Computed values

When the (1 1 0) tetragonal ZnCuAgSiTe4 surface in I-4, No. 82 (outermost layer a half-occupied layer of AgCuTe2, subsurface Te, from the bulk band edges) is calculated with HSE, the CBM depth below vacuum is 4.50 eV.

We ran r²SCAN on ordered Hf$_{0.5}$Zr$_{0.5}$O$_{2}$ in #4 and found that its maximum e$_{33}$ over all directions is 1.44 C/m², its maximum longitudinal piezoelectric strain coefficient is 3.1 pC/N, its largest shear component of the piezoelectric strain tensor is 7.5 pC/N, its hydrostatic d coefficient magnitude is 7.7 pC/N, its maximum g$_{33}$ over all directions is 15.4 mV m/N and its max. coupling kt² is 2.8 %.

When CuInCr$_{4}$Se$_{8}$ in #216 is calculated with r2SCAN shifted to the HSE06 gap, the static refractive index n(0) is 3.23, the high-frequency dielectric constant ε$_{∞}$ is 10.4, the n at 589 nm is 4.03, the threshold energy for direct absorption of 1 per micrometer is 0.79 eV, the theoretical onset energy in excess of the band gap E$_{g}$ is 0.24 eV and the threshold energy for direct absorption of 10 per micrometer is 1.83 eV.

We ran r²SCAN on LiCdInF$_{6}$ in #102 and found that its EFG V$_{zz}$ (In) is 4.58 ×10²¹ V/m², its quadrupole asymmetry parameter for indium is 0.77, its abs(C$_{Q}$) for In is 85.6 MHz and its max. NQR freq. (In) is 13.6 MHz.

We ran r2SCAN shifted to the HSE06 gap on La$_{13}$Gd$_{3}$O$_{24}$ in #5 and found that its threshold energy for direct absorption of 1 per micrometer is 5.22 eV, its theoretical onset energy in excess of the band gap E$_{g}$ is 0.19 eV, its threshold energy for direct absorption of 10 per micrometer is 5.70 eV, its direct contribution to the absorption coefficient at 589 nm is 0.00 per μm and its photovoltaic efficiency limit of a 0.5 μm film from direct optical transitions is 0.0 %.

We ran HSE on the point defect $\mathrm{Al_{i}}$ in a-AlN (site average) (remark: this method failed its lab check in oxides; a learned potential made the glass) and found that its ε(3+/2+) − E$_{v}$ is 2.19 eV, its E$_{c}$ − ε(3+/2+) is 1.33 eV, its ε(2+/+) − E$_{v}$ is 1.93 eV and its E$_{c}$ − ε(2+/+) is 1.59 eV.

When a-GeSe (atomic ratio Ge:Se = 14:86) is calculated with r2SCAN+rVV10 (remark: a learned potential made the glass), the isochoric specific heat capacity from harmonic phonons at 500 K is 0.313 J g⁻¹ K⁻¹ and the isochoric specific heat capacity from harmonic phonons at 600 K is 0.315 J g⁻¹ K⁻¹.

We ran r²SCAN on TiAl$_{2}$ in #11 and found that its crystallographic density D$_{x}$ is 3.530 g/cc, its mean nearest-neighbour distance is 2.733 Å, its unit cell dimension a is 3.953 Å, its cell parameter along the b axis is 3.773 Å, its cell length c is 6.721 Å and its angle between the a and c axes of the conventional cell is 107.1 °. As measured, TiAl2 (I41/amd) has a density of 3.512 g/cm³ (X-ray density).

We ran r²SCAN on AgZnAl in P3m1 and found that its plasma frequency is 7.84 eV, its Fermi-surface rms average of v$_{F}$ is 11.3 ×10⁵ m/s, its bulk resistivity × electron mean free path is 9.53 ×10⁻¹⁶ Ω m², its minimum unscreened plasma frequency is 7.33 eV, its max. plasma freq. is 8.08 eV and its resistivity × MFP along the best axis is 8.77 ×10⁻¹⁶ Ω m².

We ran r2SCAN + spin-orbit coupling on C$_{20}$H$_{14}$F$_{4}$O$_{4}$ in #2 and found that its spin-splitting energy ΔE (VB) is 0.00 meV, its valence-band spin-splitting constant is 0.00 eV Å, its spin-orbit-induced spin splitting in the conduction band is 0.00 meV and its spin-splitting parameter α of the conduction band is 0.00 eV Å.

We ran HSE on Cd4MgO5 in I4/m and found that its theoretical electronic band gap is 1.29 eV.

We ran r²SCAN on Nb$_{3}$Mn$_{8}$Ga in #156 and found that its magnetic moment is 0.00 μB per atom.

We ran r²SCAN on Tl$_{2}$PbP$_{2}$O$_{7}$ in #155 and found that its ΔH$_{f}$ is -1.91 eV/atom.

We ran r2SCAN+U on a (111)-oriented Ba$_{4}$FeTaO$_{8}$ surface in #65 (O termination above 2 Ba, from the bulk band edges) and found that its CBM depth below vacuum is 1.40 eV.

We ran r2SCAN with HSE06 band edges on a film of Ta$_{3}$Tc on a-Al$_{2}$O$_{3}$ (remark: a learned potential made the glass; doubtful) and found that its Schottky barrier Φ$_{p}$ is 4.562 eV.

When La$_{2}$SF$_{4}$ in #166 is calculated with r²SCAN, the high-frequency edge of the phonon DOS is 430 cm-1, the maximum longitudinal phonon frequency at the Gamma point is 429 cm-1, the DOS-weighted average phonon frequency ω$_{av}$ is 220 cm-1, the Debye temp. (from avg. phonon frequency) is 422 K, the maximum phonon gap is 12 cm-1 and the zero-point energy correction is 40.9 meV/atom.

When a (001)-oriented GdTaON$_{2}$ surface in #33 is calculated with r²SCAN, the surface energy σ is 1.60 J/m^2.

We ran r2SCAN+rVV10 on a-SiSe (atomic ratio Si:Se = 27:73) (remark: a learned potential made the glass) and found that its mean Born effective charge of selenium is -0.81 e and its mean Born effective charge of silicon is 2.18 e.

We ran PET-OMat-S (machine-learned potential) on V$_{2}$Pd$_{3}$ in #139 and found that its single-crystal elastic constant C44 is 94.80 GPa, its polycrystalline Poisson's ratio ν (Hill average) is 0.308, its longitudinal sound speed in the polycrystalline material is 5.381 km s⁻¹, its shear sound speed (polycrystalline) is 2.832 km s⁻¹ and its Debye characteristic temperature from elastic data is 387.5 K.

We ran r²SCAN on Na2PbMgF6 in R3 and found that its conduction-band effective mass is 0.96 m0.

When C$_{6}$H$_{9}$N$_{3}$S$_{2}$ in #4 ((001) biaxial strain, ε = -2.4%) is calculated with r2SCAN+D3(BJ), the maximum distance from S to its first-shell neighbors is 1.674 Å and the out-of-plane strain normal to (001) is 0.214 %.

We ran HSE06 + spin-orbit coupling on electrons in CrB-type niobium monoboride in #63 and found that its absolute Seebeck coefficient S(T = 600 K) at doping level N = 1e+18 cm⁻³ is -21 μV/K, its absolute Seebeck coefficient S(T = 600 K) at doping level N = 1e+19 cm⁻³ is -21 μV/K, its absolute Seebeck coefficient S(T = 600 K) at doping level N = 1e+20 cm⁻³ is -20 μV/K and its absolute Seebeck coefficient S(T = 600 K) at doping level N = 1e+21 cm⁻³ is -18 μV/K.

We ran r²SCAN on a-Ti–Al–Hf–O (21.1 at.% Ti, 10.9 at.% Al, 3.2 at.% Hf and 64.9 at.% O) (remark: a learned potential made the glass) and found that its static dielectric constant is 19.890.

We ran r2SCAN+rVV10 on C$_{5}$H$_{8}$N$_{4}$OS in #14 and found that its volume per atom is 9.6 Å3/atom. Experimentally, C5H8N4OS (P21/c) has a volume of 10.23 Å³/atom (293 K, diffraction).